* amorphous La52Si48 oxynitride with 32% N: a learned potential density 4.922 g/cm³, number density 68.147 atoms/nm³, mean coordination of the cations 5.632
* In2EuAs2 (P63/mmc): r²SCAN+rVV10 net moment 1.40 μB/atom; vs experiment: saturation moment per atom 1.38 μB (single crystal, in a saturating field, 2 K, magnetization isotherm)
* CaAg5SbO6 (P-31c): r²SCAN+SOC valence spin splitting 0.00 meV, valence spin splitting coefficient α 0.00 eV Å, conduction spin splitting 0.00 meV, conduction spin splitting coefficient α 0.00 eV Å
* interface between TiSi and Si(111), with interfacial P: DFT-r2SCAN interface energy 1.06 J/m²